DFT results

Calculations on cesium cobalt iron oxide (CsCoFeO4) (space group P6_3) with r²SCAN yield a volumetric mass density of 4.10 g/cm³, a signed distance to the hull of all other phases (positive above) of 7 meV atom⁻¹ and a cohesive energy (E_coh) of 4.60 eV atom⁻¹.
Experimentally, FeAs2 (Pnnm) at ambient pressure has a volume of 15.23 Å³/atom (diffraction). Calculations on FeAs2 (space group Pnnm) (at 20 GPa) with LAK yield a mean atomic volume of 13.9 Å3/atom.
Calculations on K2AgBSe4 (space group P-1) with r2SCAN+rVV10 yield a volumetric mass density of 3.98 g/cm³ and a cohesive energy (E_coh) of 3.45 eV atom⁻¹.
Calculations on lead lanthanum selenide (PbLa2Se4) (space group I-42d) with r2SCAN+rVV10 yield a bulk modulus of 64 GPa.
Measurements on K2AlF5 (K2AlF5-2, orthorhombic Pbcn) find a density of 2.959 g/cm³ (single crystal, 293 K, X-ray density, single-crystal X-ray diffraction). Calculations on potassium aluminum fluoride (K2AlF5) (space group P4/mmm) with r²SCAN yield a volumetric mass density of 2.59 g/cm³, a signed distance to the hull of all other phases (positive above) of 10 meV atom⁻¹ and a cohesive energy (E_coh) of 4.73 eV atom⁻¹.
With PBE, we obtain for the La-Rh compound LaRh (space group Cmcm) a net magnetization of 0.00 μB/atom.
With LDA, we obtain for breithauptite (NiSb) (space group P6_3/mmc) (at 15 GPa) a calculated band gap of 0.00 eV.
With r²SCAN, we obtain for La3Pt2 (space group R-3) a net magnetization of 0.00 μB/atom.
With isotropic Eliashberg theory in PBEsol, we obtain for Li2CuAl (space group F-43m) a superconducting transition temperature from isotropic Eliashberg theory of 0.1 K.
Experiment gives Sn (I41/amd) a highest zone-centre phonon of 126.6 cm⁻¹ (β-Sn, Γ5 mode, zero-pressure value of fit to pressure data, Raman spectroscopy). With LDA, we obtain for beta-Sn (space group I4_1/amd) (remark: without LO-TO splitting) a highest optical phonon frequency at Γ of 135 cm-1.
Calculations on delta-WC with r²SCAN yield a density of states N(E) averaged over approximately EF ± 0.2 eV of 0.134 states/eV per atom.
With PBE+D3(BJ), we obtain for a sheet of InSe (space group R3m) (2 layers) a cleavage energy of 0.31 J m-2.
With Boltzmann equation in PET-OMat (on a structure that the potential relaxed and DFT didn't), we obtain for PbGeTeO6 (space group P312) (temperature: 300) an isotropic average of the lattice thermal conductivity κl at 300 K from MLP-based BTE calculations of 4.40 W/mK, a largest principal value of the lattice thermal conductivity tensor at 300 K (machine learning interatomic potential, phonon BTE) of 5.50 W/mK, a Boltzmann-transport lattice thermal conductivity κl along the poorest-conducting direction at 300 K from a machine-learned force field of 2.30 W/mK, an anisotropy factor κ_lat(max)/κ_lat(min) at T = 300 K from the BTE with MLIP force constants of 2.34, an orientation-averaged phonon thermal conductivity at 300 K excluding phonon-isotope scattering (BTE with MLIP force constants) of 4.50 W/mK and a mean relative phonon linewidth at 300 K (BTE, machine-learning potential) of 1.5 %.
With r2SCAN+U, we obtain for RbCoO2 (space group P21/c) a maximum altermagnetic spin splitting of 0.11 eV, an average altermagnetic spin splitting of 0.021 eV and an energy gain of the most stable altermagnetic configuration over the lowest non-altermagnetic one of -0.1 meV per magnetic atom.
With r2SCAN+U, we obtain for barium iron oxide (Ba3Fe2O8) (space group C2/m) a net magnetization of 0.00 μB/atom.
With r2SCAN+rVV10, we obtain for thallium lutetium tin sulfide (TlLuSn2S4) (space group R3m) (treated as non-magnetic) a volumetric mass density of 6.18 g/cm³ and a cohesive energy (E_coh) of 4.31 eV atom⁻¹.